cubic YAu₂Sn (#225) was studied in optB88-vdW, where its atomic volume equals 22 A^3/atom. tetragonal AlB₂P₂As (#119) (uniaxial strain ε = +1.5% along [001]) was studied in WC, where its calculated energy band gap equals 0.4 eV. Within LDA, a two-dimensional crystal of 1T-PtSe₂ (thickness 1 layer) (remark: doubtful: it includes the strain energy of another functional's geometry) is found to have a cleavage energy Ecl of 0.4 J/m^2. Within r2SCAN+rVV10, monoclinic CsTl₂VO₄ (#11) is found to have a magnetic moment of 0.0 μB per atom. trigonal PTeI (#156) was studied in r2SCAN, averaged at 300 K, where its ⟨mh*⟩ equals 0.47 m_0. Within PBEsol, antifluorite K₂S (pressure: 4 GPa) is found to have a Poisson's ratio (Voigt–Reuss–Hill average) of 0.383, a longitudinal acoustic velocity (polycrystalline average) of 4.798 km s⁻¹, a polycrystalline transverse sound velocity of 2.093 km s⁻¹ and a Debye temperature ΘD from the average sound velocity of 231.0 K. Within PBE+D3(BJ), a two-dimensional crystal of rhombohedral Al₂TeSe (#160) (3 monolayers) is found to have a cleavage energy Ecl of 0.3 J/m^2. Within PBE, cubic YRu (#221) is found to have a volumetric mass density of 7.99 g/cm3, an atomisation energy per atom of 5.73 eV per atom and a total DOS at the Fermi energy of 0.81 per eV per atom. Within PBEsol with the coupling to phonons, rhombohedral AlB₃ (#166) is found to have a linear specific heat coefficient of 3.59 mJ/(mol K²). In experiments on ZrTiO4 (alloy, Pbcn), the band gap is 3.65 eV (diffuse reflectance at room temperature). orthorhombic ZrTiO₄ (#29) was studied in r2SCAN, where its calculated Eg^dir equals 3.42 eV. Within PBEsol with the coupling to phonons, D019 MgCd₃ is found to have a linear specific heat coefficient of 4.03 mJ/(mol K²). Within PBEsol, Sr2ZnAs2 (I4/mmm) (remark: doubtful: the gap is so narrow that the bands may be inverted) is found to have a mh* (harmonic average over directions) of 0.336 m_0. Experiment gives unstrained Ag3In (Pm-3m) a volume of 17.79 Å³/atom (diffraction). Within MACE-MPA-0 (machine-learned potential), alpha′-Ag₃In ((001) in-plane biaxial strain of -0.5%) is found to have an atomic volume of 19 A^3/atom. Within r2SCAN, LiMgBO3 (C2/c) is found to have a heat of formation of -2.7 eV per atom. Within r2SCAN, cubic YbMg₂ (#227) is found to have a volumetric mass density of 4.58 g/cm3, an E_compound − E_competing phases of -45 meV/atom, an atomisation energy per atom of 1.94 eV per atom and a total DOS at the Fermi energy of 0.92 per eV per atom. Experimentally, unstrained Mg2Sn (Fm-3m) has a density of 3.59 g/cm³ (300 K, X-ray). antifluorite Mg₂Sn (#225) ((001) in-plane biaxial strain of -1.5%) was studied in PBEsol, where its volumetric mass density equals 3.689 g/cm3, its mean nearest-neighbour (NN) spacing equals 2.903 Å, its shortest Sn–neighbor distance in the first coordination shell equals 2.903 Å, its maximum first-shell Sn–neighbour separation r_max equals 2.903 Å and its strain perpendicular to the (001) plane equals 1.124 %. Within r2SCAN, from the Fermi surface, RaZr4S8 (R-3m) is found to have an average Drude plasma frequency of 2.57 eV. In experiments on unstrained SiO2 (C2221), the volume is 15.08 Å³/atom (diffraction). Within PET-MAD-S 1.6 (machine-learned potential), orthorhombic tridymite (SiO₂) (#20) ((001) in-plane biaxial strain of -2.4%) is found to have an atomic volume of 14 A^3/atom. Within r2SCAN+rVV10 with independent particles and HSE06's gap, where absorption reaches 1 per μm, monoclinic ZnSe₆ (#5) (gap: HSE06, wavelength: 589, thickness: 500) (remark: by direct transitions alone, 0.10 eV above the indirect gap) is found to have an absorption onset (α = 1 μm⁻¹) of 1.96 eV. Within r2SCAN, rhombohedral LiNbWO₆ (#146) is found to have an optical dielectric constant of 5.13, a lowest zone-centre optical mode frequency of 127 cm⁻¹, a highest Γ-point phonon frequency including LO–TO splitting of 985 cm⁻¹ and an average polar-mode frequency ⟨ω⟩ of 168 cm⁻¹. triclinic NaPdPCl₆ (#1) was studied in evGW0 from r2SCAN, where its minimum vertical QP gap in eigenvalue-only self-consistent GW with fixed W (evGW0) equals 4.77 eV. Within r2SCAN+U, Cs2FeO(PO4) (Cc) is found to have a heat of formation of -2.3 eV per atom. Measurements on unstrained CdS (F-43m) find a volume of 24.81 Å³/atom (diffraction). zinc-blende CdS (#216) ((001) in-plane biaxial strain of -1.2%) was studied in PBEsol, where its atomic volume equals 25 A^3/atom. tetragonal FeSbO₄ (#113) was studied in r2SCAN+U, where its calculated Eg^dir equals 2.44 eV. hexagonal Sr₂PdTiO₆ (#190) was studied in r2SCAN, where its optical dielectric constant equals 6.21, its lowest optical phonon frequency equals -53 cm⁻¹, its highest Γ-point phonon frequency including LO–TO splitting equals 817 cm⁻¹, its refractive index for light polarised along the slowest principal axis equals 2.62 and its largest principal value of Z*(Ti) equals 8.06 e. monoclinic YInCl₄ (#15) was studied in G0W0 with the Bethe-Salpeter equation (from r2SCAN), where its lowest direct excitonic transition energy from G₀W₀ and the Bethe–Salpeter equation equals 5.06 eV and its calculated electron–hole binding energy counted in the optical gap E_opt equals 0.64 eV. zinc-blende SiGe (F-43m) (-2.4% biaxial strain in the (001) plane) was studied in PBEsol, where its volumetric mass density equals 4.018 g/cm3, its mean nearest-neighbour (NN) spacing equals 2.383 Å, its shortest Si–neighbor distance in the first coordination shell equals 2.383 Å, its maximum first-shell Si–neighbour separation r_max equals 2.383 Å and its strain perpendicular to the (001) plane equals 1.850 %. Within r2SCAN, γ′-TiCo₃ is found to have a volumetric mass density of 8.08 g/cm3, an atomisation energy per atom of 4.88 eV per atom and a total DOS at the Fermi energy of 0.85 per eV per atom. Within PBEsol, tetragonal HfNbGe₂ (#123) is found to have an atomic volume of 18 A^3/atom. Within r2SCAN+U, CrRhSbO6 (P42nm) is found to have a volumetric mass density of 6.46 g/cm3 and an E_compound − E_competing phases of 24 meV/atom. Within r2SCAN, pyrite-type PdSb₂ is found to have a heat of formation of -0.3 eV per atom. Within r2SCAN+rVV10, NaNbTe2 (P-6m2) is found to have an atomic volume of 25 A^3/atom.